GaAl$_{2}$N$_{3}$ (space group #139), (100) plane strained biaxially by -0.75% | PBEsol on HSE06 bands with spin–orbit coupling | one-third of the trace of the electron mobility tensor at 300 K: 332.4 cm² V⁻¹ s⁻¹ | average electron mobility in the strained plane at 300 K: 318.8 cm² V⁻¹ s⁻¹ | cross-plane electron mobility (normal to the strained plane, 300 K): 359.7 cm² V⁻¹ s⁻¹ | hole mobility at 300 K averaged over x, y and z: 145.6 cm² V⁻¹ s⁻¹ | mean in-plane hole mobility at 300 K (plane of strain): 152.7 cm² V⁻¹ s⁻¹ | hole mobility μ$_{⊥}$ at 300 K (perpendicular to the strain plane): 131.4 cm² V⁻¹ s⁻¹
HfTi$_{4}$MnSb$_{2}$ (space group #140), double counting: fixed, kelvin: 600 | PBEsol+DMFT at 600 K with a fixed double counting | proportion of states on the magnetic ions at the poorer edge of the DMFT band gap, defined as 0 if the gap is absent or set by a broad band: 0.0 %
HfMoN$_{2}$ (space group #187) | PET-OMAD-S (machine-learned potential) | bulk modulus K: 285 GPa
LaPtH$_{3}$ (space group #187) | r²SCAN | ΔH$_{f}$: -0.58 eV per atom
La$_{3}$YO$_{6}$ (space group #6) | r²SCAN | crystallographic density D$_{x}$: 6.35 g cm⁻³ | energy relative to competing phases: 32 meV per atom | cohesion energy: 6.99 eV per atom
KZrVF$_{7}$ (space group #52) | r²SCAN+U (remark: the magnetic order is undecided) | maximum local moment m$_{max}$: 2.28 Bohr magnetons | magnetisation μ$_{0M}$: 0.25 T | energy of the lowest non-ferromagnetic order relative to the ferromagnetic state: 0.0 meV per magnetic atom
U$_{5}$IrTe$_{3}$ (space group #193) | GGA-PBE | maximum local moment m$_{max}$: 2.39 Bohr magnetons | magnetisation μ$_{0M}$: 0.38 T | absolute DOS spin polarization at E$_{F}$: 43 % | energy of the lowest non-ferromagnetic order relative to the ferromagnetic state: -1 meV per magnetic atom
CuNiF6 (space group P-1) | r²SCAN | crystallographic density D$_{x}$: 4.53 g cm⁻³ | cohesion energy: 3.52 eV per atom | density of states at the Fermi level: 0.257 per eV per atom
LiBaAs (space group #187), under an applied pressure of 0.5 GPa | PET-OMAD-S (machine-learned potential) | orientation-averaged phonon thermal conductivity at 300 K: 2.808 W/(m K) | κ$_{L}$ perpendicular to c at 300 K: 2.704 W/(m K) | κ$_{L}$,c(300 K): 3.016 W/(m K) | isotopically pure lattice thermal conductivity κ$_{pure}$ at 300 K, averaged over x, y and z: 2.823 W/(m K)
rock-salt YSe (space group #225) | GGA-PBEsol | crystallographic density D$_{x}$: 6.051 g cm⁻³ | average distance from each atom to its closest neighbor: 2.845 Å | a-axis lattice constant: 5.691 Å | average distance from the Se site to its 6 nearest neighbors: 2.845 Å; vs experiment: a = 5.701 Å (powder X-ray diffraction)
Ba$_{2}$Bi$_{3}$ (space group #71) | anisotropic Eliashberg theory in PBEsol | anisotropic Eliashberg T$_{c}$: 3.6 K; vs experiment: superconducting temperature = 4.4 K
TlMgCl$_{3}$ (space group #221) | r²SCAN+rVV10 | ΔH$_{f}$: -1.84 eV per atom